DFT results

According to GGA-PBEsol, Al$_3$Rh in Pm$\bar{3}$m (remark: doubtful) has an average band velocity magnitude at E$_F$ of 5.983 10⁵ m/s.
According to r²SCAN, Zr$_4$MgC$_3$ in R$\bar{3}$m has a calculated density of 5.50 g/cm^3, an energy relative to the most stable decomposition products of 16 meV per atom, a cohesive energy (E$_{coh}$) of 6.71 eV per atom and a DOS(E$_F$) of 0.30 per eV per atom.
At the r2SCAN, of the electrons alone, at long wavelengths level, HgNa$_4$As$_2$ in R$\bar{3}$m shows an optical birefringence of 0.687 and an index of refraction of 2.417.
At the r²SCAN level, Li$_3$N$_3$Br$_2$ in C2/m shows a static relative permittivity of 13.8.
At the r²SCAN level, Li6SrRh2 in P6/mmm shows a formation enthalpy of -0.04 eV per atom.
According to r²SCAN, ThCeN$_2$ in I4$_1$/amd (treated as non-magnetic) has a volume of 16.7 Å³/atom.
According to HSE06 with spin-orbit coupling, Ra2SrMoO6 in C2/m has a calculated VBM–CBM gap of 3.51 eV.
At the GGA-PBEsol level, defect chalcopyrite cadmium thioaluminate (at 4 gigapascals) shows a lowest zone-center optical phonon frequency (negative if imaginary) of 88.74 cm-1, a relative permittivity ε$_r$ (electronic contribution, averaged over directions) of 5.641, a directionally averaged long-wavelength refractive index of 2.375 and an optical anisotropy Δn (n$_e$ − n$_o$) of -0.028.
According to the free ion's multiplets, AlNiYb in P$\bar{6}$2m has a free-ion μ$_{eff}$ of the f ion at 300 K of 4.5 Bohr magnetons.
According to HSE06@PBE, cubic barium fluoride in Fm$\bar{3}$m has a calculated VBM–CBM gap of 8.96 eV. In the lab, it shows a band gap of 11.0 eV (cubic fluorite).
At the r2SCAN+D4 level, matlockite-type yttrium oxychloride shows a volume of 16.7 Å³/atom. Experimentally, YOCl (P4/nmm) has a volume of 16.75 Å³/atom (diffraction).
At the r2SCAN+U level, TiCrO$_3$ in Cmmm shows a calculated density of 4.49 g/cm^3 and an energy relative to the most stable decomposition products of 98 meV per atom.